Computed values

[r2SCAN] barium palladium oxide BaPd2O3 (I41/amd, no. 141): 50 K vibrational entropy = 19.2 J/(mol K), 100 K vibrational entropy = 54.0 J/(mol K), 200 K vibrational entropy = 112.2 J/(mol K), 298 K vibrational entropy = 156.6 J/(mol K), 600 K vibrational entropy = 249.6 J/(mol K), 1000 K vibrational entropy = 323.4 J/(mol K)
[r²SCAN+U] barium magnesium vanadium fluoride BaMgVF6 (P-31c, no. 163): C_V,m at 50 K = 45.0 J/(mol K), C_V,m at 100 K = 96.3 J/(mol K), C_V,m at 200 K = 164.7 J/(mol K), C_V,m at 298 K = 192.6 J/(mol K), C_V,m at 600 K = 216.0 J/(mol K), C_V,m at 1000 K = 221.4 J/(mol K)
[r2SCAN] palladium gallium arsenide Pd6Ga2As (P-62m, no. 189): energy above the convex hull = 7 meV atom⁻¹, crystal binding energy relative to isolated atoms = 4.25 eV atom⁻¹, density of states at the Fermi level = 0.35 per eV per atom, γ_bare = 7.29 mJ/(mol K²), density ρ = 10.45 g/cm^3
[r2SCAN] Ag4Au5Zn intermetallic (P4/mmm, no. 123): energy above the convex hull = 1 meV atom⁻¹, crystal binding energy relative to isolated atoms = 3.12 eV atom⁻¹, density of states at the Fermi level = 0.27 per eV per atom, γ_bare = 6.4 mJ/(mol K²), density ρ = 14.46 g/cm^3, formation energy with SOC = -0.111 eV atom⁻¹
[r²SCAN+rVV10] PtTe2 (P-3m1): 50 K vibrational entropy = 17.1 J/(mol K), 100 K vibrational entropy = 48.3 J/(mol K), 200 K vibrational entropy = 93.0 J/(mol K), 298 K vibrational entropy = 121.5 J/(mol K), 600 K vibrational entropy = 172.8 J/(mol K), 1000 K vibrational entropy = 210.9 J/(mol K); vs expt.: standard entropy = 122 J/(mol K) (298.15 K, relaxation and adiabatic calorimetry from 2 K)
[r2SCAN] TiTa4Mo (C2/m): energy above the convex hull = 44 meV atom⁻¹, crystal binding energy relative to isolated atoms = 7.06 eV atom⁻¹, density of states at the Fermi level = 1.19 per eV per atom, γ_bare = 16.80 mJ/(mol K²), density ρ = 13.79 g/cm^3, formation energy with SOC = -0.049 eV atom⁻¹
[r2SCAN] Pd14PtZn intermetallic (Amm2, no. 38): energy above the convex hull = 18 meV atom⁻¹, crystal binding energy relative to isolated atoms = 4.12 eV atom⁻¹, density of states at the Fermi level = 1.19 per eV per atom, γ_bare = 45.1 mJ/(mol K²), density ρ = 12.2 g/cm^3, formation energy with SOC = -0.082 eV atom⁻¹
[r2SCAN] K2Sb4O11 (C2/m): 50 K vibrational entropy = 42 J/(mol K), 100 K vibrational entropy = 114 J/(mol K), 200 K vibrational entropy = 250 J/(mol K), 298 K vibrational entropy = 366 J/(mol K), 600 K vibrational entropy = 615 J/(mol K), 1000 K vibrational entropy = 821 J/(mol K)
[r²SCAN+rVV10] aluminum magnesium silicon oxide glass (Mg/(Al+Mg+Si) = 0.33, Si/(Al+Mg+Si) = 0.1) (remark: a learned potential made the glass): phonon contribution to the entropy at room temperature = 1.70 k_B per atom, zero-point energy = 87.9 meV atom⁻¹
[PBEsol+DMFT] PdSn (P6/mmm): linear specific heat coefficient γ = 2.756 mJ/(mol K²)
[r²SCAN+U] Fe2Sn(PO4)3 (R-3c, no. 167) (remark: Force constants that were fitted to randomly displaced supercells do give a clearly imaginary mode, which these waves may have missed): 50 K vibrational entropy = 23 J/(mol K), 100 K vibrational entropy = 86 J/(mol K), 200 K vibrational entropy = 214 J/(mol K), 298 K vibrational entropy = 322 J/(mol K), 600 K vibrational entropy = 567 J/(mol K), 1000 K vibrational entropy = 776 J/(mol K)
[r2SCAN] Zr12AuAl3 intermetallic (P4/mmm, no. 123): energy above the convex hull = 22 meV atom⁻¹, crystal binding energy relative to isolated atoms = 5.46 eV atom⁻¹, density of states at the Fermi level = 0.83 per eV per atom, γ_bare = 31.4 mJ/(mol K²), density ρ = 6.81 g/cm^3, formation energy with SOC = -0.310 eV atom⁻¹
[r²SCAN+rVV10] tantalum titanium oxide glass (Ti/(Ta+Ti) = 0.26) (remark: a learned potential made the glass): phonon contribution to the entropy at room temperature = 2.36 k_B per atom, zero-point energy = 72.5 meV atom⁻¹
[r2SCAN] Y2NiRhAl (Imm2): energy above the convex hull = 5 meV atom⁻¹, crystal binding energy relative to isolated atoms = 5.11 eV atom⁻¹, density of states at the Fermi level = 0.76 per eV per atom, γ_bare = 9.00 mJ/(mol K²), density ρ = 6.28 g/cm^3
[r2SCAN] Pt2O3F2 (P-1): energy above the convex hull = 79 meV atom⁻¹, crystal binding energy relative to isolated atoms = 3.93 eV atom⁻¹, density of states at the Fermi level = 0.30 per eV per atom, γ_bare = 4.97 mJ/(mol K²), density ρ = 10 g/cm^3, formation energy with SOC = -0.864 eV atom⁻¹
[PBEsol+DMFT] ordered Ba0.5Sr0.5RhO3 (P3m1, no. 156), biaxial ε_∥ = +2.4%, (0001) plane: linear specific heat coefficient γ = 10.625 mJ/(mol K²)
[r2SCAN] cesium plutonium fluoride Cs2Pu2F7 (Cmmm, no. 65): energy above the convex hull = 51 meV atom⁻¹, crystal binding energy relative to isolated atoms = 4.83 eV atom⁻¹, density of states at the Fermi level = 0.62 per eV per atom, γ_bare = 16.2 mJ/(mol K²), density ρ = 6.24 g/cm^3, formation energy with SOC = -3.517 eV atom⁻¹
[r2SCAN] Ta4NiP (P4/mcc): energy above the convex hull = 129 meV atom⁻¹, crystal binding energy relative to isolated atoms = 7.15 eV atom⁻¹, density of states at the Fermi level = 0.65 per eV per atom, γ_bare = 9.18 mJ/(mol K²), density ρ = 14.6 g/cm^3, formation energy with SOC = -0.512 eV atom⁻¹
[r2SCAN] YRhB4 (Pbam): 50 K vibrational entropy = 3.0 J/(mol K), 100 K vibrational entropy = 16.8 J/(mol K), 200 K vibrational entropy = 53.4 J/(mol K), 298 K vibrational entropy = 88.2 J/(mol K), 600 K vibrational entropy = 171.6 J/(mol K), 1000 K vibrational entropy = 242.4 J/(mol K)
[PBEsol+DMFT] barium nickel arsenide BaNiAs2 (Cmcm, no. 63): linear specific heat coefficient γ = 3.672 mJ/(mol K²)
[r2SCAN] Y2FeGa3 intermetallic (P63/mmc, no. 194): energy above the convex hull = 134 meV atom⁻¹, crystal binding energy relative to isolated atoms = 4.08 eV atom⁻¹, density of states at the Fermi level = 0.53 per eV per atom, γ_bare = 7.44 mJ/(mol K²), density ρ = 6.54 g/cm^3
[r2SCAN] La4Ni3Sn8 (Pmm2): energy above the convex hull = 1 meV atom⁻¹, crystal binding energy relative to isolated atoms = 4.42 eV atom⁻¹, density of states at the Fermi level = 0.45 per eV per atom, γ_bare = 16.1 mJ/(mol K²), density ρ = 7.48 g/cm^3, formation energy with SOC = -0.707 eV atom⁻¹
[r2SCAN] IrAg2Zn8 (Immm): energy above the convex hull = 67 meV atom⁻¹, crystal binding energy relative to isolated atoms = 2.33 eV atom⁻¹, density of states at the Fermi level = 0.25 per eV per atom, γ_bare = 6.5 mJ/(mol K²), density ρ = 9.45 g/cm^3, formation energy with SOC = -0.084 eV atom⁻¹
[r²SCAN+rVV10] K9O2Br3F (P-3m1): energy above the convex hull = 64 meV atom⁻¹, crystal binding energy relative to isolated atoms = 2.90 eV atom⁻¹, density of states at the Fermi level = 0.11 per eV per atom, γ_bare = 4.1 mJ/(mol K²), density ρ = 2.49 g/cm^3